Simulation summary

Calculations on α-CO (P213) (at 1.5 GPa) with HSE06+BSE yield an EB of the lowest-lying direct exciton of 3.675 eV, a spectral position of the lowest-energy bright exciton of 4.020 eV and a RI at 589 nm (incl. excitons) of 1.560. As measured, CO (P213) has a refractive index of 1.3 (film, at 632.8 nm, 20 K, laser interferometry).
Calculations on beta-cristobalite silica (I-42d, No. 122) with HSE06+BSE yield an EB of the lowest-lying direct exciton of 1.321 eV and a RI at 589 nm (incl. excitons) of 1.522. Experiment gives SiO2 (quartz, P3121) a refractive index of 1.54 (rounded). Experiment gives SiO2 (α-quartz, P3121) an exciton binding energy of 0.6 eV (single crystal, approximate, absorption edge minus first exciton peak).
With HSE06+BSE, we obtain for C8H26Ga2N4 (P-1, No. 2) an EB of the lowest-lying direct exciton of 1.288 eV, a spectral position of the lowest-energy bright exciton of 3.784 eV and a RI at 589 nm (incl. excitons) of 1.724.
Calculations on monoclinic wolframite scandium niobate with G0W0+BSE yield an EB of the lowest-lying direct exciton of 0.652 eV, a spectral position of the lowest-energy bright exciton of 4.768 eV and a RI at 589 nm (incl. excitons) of 2.328.
With HSE06+BSE, we obtain for Si2CN4 (Aea2, No. 41) (+2.4% [100] uniaxial strain) an EB of the lowest-lying direct exciton of 1.607 eV and a RI at 589 nm (incl. excitons) of 1.899.
With HSE06+BSE, we obtain for LaAsO3 (R3m, No. 160) (remark: doubtful) an EB of the lowest-lying direct exciton of 1.094 eV, a spectral position of the lowest-energy bright exciton of 4.413 eV and a RI at 589 nm (incl. excitons) of 1.930.
Calculations on Y2TaNbO8 (P2) with HSE06+BSE yield an EB of the lowest-lying direct exciton of 1.317 eV, a spectral position of the lowest-energy bright exciton of 4.699 eV, an optical reflectivity at a wavelength of 589 nm of 13.54 % and an index of refraction at 589 nm of 2.165.
Calculations on CsAgF2 (R-3m, No. 166) with HSE06+BSE yield an EB of the lowest-lying direct exciton of 3.040 eV and a spectral position of the lowest-energy bright exciton of 3.442 eV.
With HSE06+BSE, we obtain for SiP2O6F2 (P-3, No. 147) an EB of the lowest-lying direct exciton of 1.295 eV, a spectral position of the lowest-energy bright exciton of 7.826 eV and a RI at 589 nm (incl. excitons) of 1.610.
With HSE06+BSE, we obtain for a freestanding sheet of TeSe2 (R-3m, No. 166) (2-layer) an EB of the lowest-lying direct exciton of 0.207 eV.
With HSE06+BSE, we obtain for Li2ScBO4 (I-4, No. 82) an EB of the lowest-lying direct exciton of 1.846 eV, a spectral position of the lowest-energy bright exciton of 5.840 eV and a RI at 589 nm (incl. excitons) of 1.863.
With HSE06+BSE, we obtain for C6H8O4 (P1, No. 1) ((010) in-plane biaxial strain of +3.6%, no out-of-plane cell relaxation) an EB of the lowest-lying direct exciton of 2.778 eV and a spectral position of the lowest-energy bright exciton of 4.153 eV.
Calculations on the (0 1 0) surface of AlBN2 (Pc, No. 7) (5.6 Å thin film) with HSE06+BSE yield an EB of the lowest-lying direct exciton of 1.518 eV and a spectral position of the lowest-energy bright exciton of 2.622 eV.
Calculations on CH4N2Se (Pmc21) with HSE06+BSE yield an EB of the lowest-lying direct exciton of 1.250 eV, a spectral position of the lowest-energy bright exciton of 3.243 eV and a RI at 589 nm (incl. excitons) of 2.021.
Calculations on GeO2 (germania) (Pna21, No. 33) with HSE06+BSE yield an EB of the lowest-lying direct exciton of 1.165 eV and a RI at 589 nm (incl. excitons) of 1.756. When GeO2 (amorphous) is measured, the refractive index is 1.61 (at 587.1 nm).
With HSE06+BSE, we obtain for C4H8N3O4As (P1) an EB of the lowest-lying direct exciton of 1.669 eV, a spectral position of the lowest-energy bright exciton of 3.148 eV and a RI at 589 nm (incl. excitons) of 1.853.
Calculations on RbTaF6 (rubidium hexafluorotantalate) (Fm-3m, No. 225) with G0W0+BSE yield an EB of the lowest-lying direct exciton of 4.925 eV, a spectral position of the lowest-energy bright exciton of 7.175 eV and a RI at 589 nm (incl. excitons) of 1.324.
Calculations on C4H5N3O2 (P1, No. 1) (+3% [100] uniaxial strain, lateral dimensions fixed) with HSE06+BSE yield an EB of the lowest-lying direct exciton of 2.851 eV and a spectral position of the lowest-energy bright exciton of 2.290 eV.
With HSE06+BSE, we obtain for K2SnPbF6 (Pm, No. 6) an EB of the lowest-lying direct exciton of 1.066 eV, a spectral position of the lowest-energy bright exciton of 3.451 eV and a RI at 589 nm (incl. excitons) of 1.889.
Calculations on HfZr2TiO8 (C222, No. 21) (ε_biax = +1.5% in the (010) plane) with G0W0+BSE yield an EB of the lowest-lying direct exciton of 0.586 eV, a spectral position of the lowest-energy bright exciton of 4.147 eV and a RI at 589 nm (incl. excitons) of 2.188.
Calculations on cubic double perovskite strontium aluminum niobate ((111) in-plane biaxial strain of +3%, no out-of-plane cell relaxation) with HSE06+BSE yield an EB of the lowest-lying direct exciton of 0.715 eV and a RI at 589 nm (incl. excitons) of 2.192.
With HSE06+BSE, we obtain for SrBi2TiO6 (R3, No. 146) an EB of the lowest-lying direct exciton of 0.603 eV, a spectral position of the lowest-energy bright exciton of 3.466 eV, a strong-absorption edge at α = 10 × 10⁴ cm⁻¹ of 3.342 eV, an optical reflectivity at a wavelength of 589 nm of 19.39 % and an index of refraction at 589 nm of 2.574.
With HSE06+BSE, we obtain for scheelite-type ScVO4 (I41/a) an EB of the lowest-lying direct exciton of 0.799 eV, a spectral position of the lowest-energy bright exciton of 3.563 eV and a RI at 589 nm (incl. excitons) of 2.409.
With HSE06+BSE, we obtain for MgSc2HfO6 (R3, No. 146) an EB of the lowest-lying direct exciton of 0.982 eV, a spectral position of the lowest-energy bright exciton of 5.470 eV and a RI at 589 nm (incl. excitons) of 2.105.